First-principles data

## FeSe2Tl in I-4m2, no. 119
r²SCAN results
maximum atomic magnetic moment μ_max: 3.43 μ_B
μ_0M_s: 0.00 T
energy gain of the FM state over the most stable alternative spin configuration: -441 meV per magnetic atom
measured: FeSe2Tl (C2/m): ordered moment 2.1 μB (for Fe, give or take 0.2)